DFT results

At the DFT (r2SCAN) level, YSn (Pnma, No. 62) shows a calculated density of 6.26 g/cc, an energy relative to competing phases of 13 meV atom⁻¹, an atomization energy per atom of 4.53 eV per atom and a DOS(EF) of 0.44 per eV per atom.

At the DFT (PBEsol) level, chalcopyrite CuGaTe2 (I-42d) shows a volume of 26.8 A^3/atom.

According to DFT (r2SCAN), Ta2Mn3OsC (P4/mmm, No. 123) has a maximum on-site magnetic moment of 2.54 μ_B, a magnetisation μ0M of 0.63 T, a magnitude of the spin polarization at the Fermi level of 15 % and a ferromagnetic stabilization energy relative to the lowest competing magnetic order of 161 meV per magnetic atom.

According to DFT (PBEsol), Ni3Pb2Se2 (R-3m) (on the lattice of Ni3Pb2S2) has a DOS near EF (about ±0.2 eV) of 0.610 states/eV per atom.

According to r2SCAN, averaged at 300 K, K2PtH6 (Fm-3m) has a ⟨mh*⟩ of 4.23 m_e.

According to DFT (PBEsol), NbP (I41md, No. 109) (at 12 GPa) has a bulk elastic modulus of 252 GPa. Experiment gives NbP (I41md) at ambient pressure a bulk modulus of 207 GPa (synchrotron XRD in a diamond anvil cell).

According to B3LYP, Y3GaN4 (P-4m2, No. 115) has a theoretical Eg (direct) of 3.251 eV.

At the DFT (r2SCAN) level, Rb2NbBr6Cl (Fd-3m, No. 227) shows a ΔEf of -1.45 eV per atom.

According to DFT (PBE), C15 ZrV2 has a DOS near EF (about ±0.2 eV) of 1.869 states/eV per atom.

At the hybrid DFT (HSE06) level, K3Bi (Fm-3m) (at 2 GPa) shows a theoretical band gap of 1.29 eV.

According to PBEsol+D3(BJ), Li3As (P63/mmc, No. 194) (+1% uniaxial strain along [0001]) has a theoretical Eg (direct) of 2.000 eV.

At the DFT (PBEsol) level, zinc-blende GaAs (F-43m) (+3% biaxial strain in the (001) plane) shows a modulus of rigidity (Hill average) of 40.71 GPa, a Hill Young's modulus EH of 99.52 GPa, an E_strained − E_unstrained of 13.06 meV atom⁻¹, a mean biaxial stress (tension positive) of 3.012 GPa, a VRH Poisson's ratio of 0.222 and a longitudinal sound speed in the polycrystalline material of 4.716 km s⁻¹. When unstrained GaAs (F-43m) is measured, the shear modulus is 46.6 GPa, the Young's modulus is 116 GPa, the Poisson's ratio is 0.24 and the longitudinal speed of sound is 5150 m/s, or 5.15 km/s.